DFT results

r²SCAN+rVV10 with HSE06 band edges gives antisite Cd on the Mg sublattice in MgCdTeSe (R3m) (at the allowed chemical potentials that minimize its formation energy) (remark: Its formation energy is below zero at every Fermi level, so either the crystal takes up this defect in bulk, or a competing phase that would limit it isn't listed) a formation energy with Fermi level in mid gap of -0.20 eV.

r²SCAN+rVV10 with HSE06 band edges predicts that cubic CaSe(100) on cuprite Cu2O(110) has a valence offset (film less substrate) of -0.26 eV and a conduction offset (film less substrate) of 0.64 eV.

r2SCAN predicts that LiScUS4 (Imma) has a site moments (U) of 1.89 μB.

PET-OMAD-S+D3(BJ) (machine-learned potential) gives YZnNS (R-3m) a formation energy of -1.04 eV/atom.

r2SCAN predicts that NaAg2AlF6 (R-3) has a nearest neighbours (Al–F) of 1.81 Å, a nearest neighbours (Na–F) of 2.23 Å and a nearest neighbours (Ag–F) of 2.40 Å.

PET-OMat-S+D3(BJ) (machine-learned potential) predicts that AlPSiS (P3m1) has an elastic constant C44 of 15.04 GPa and a Poisson's ratio (Hill average) of 0.223.

revPBE+D3 predicts that L12 FeNi3 (Pm-3m) has an isotropic shear modulus of 112 GPa, an isotropic Young's modulus of 287 GPa, an isotropic Poisson's ratio of 0.279, an elastic constant C11 of 308 GPa, an elastic constant C12 of 171 GPa and an elastic constant C13 of 171 GPa. Experiment gives it a C11 of 250.8 GPa (rectangular parallelepiped resonance) and a C12 of 148 GPa (298 K).

r2SCAN gives La2Pd5Si2 (P4/mmm) a nearest neighbours (Si–Si) of 2.45 Å, a nearest neighbours (Pd–Si) of 2.46 Å, a nearest neighbours (La–Pd) of 2.99 Å and a nearest neighbours (Pd–Pd) of 2.99 Å.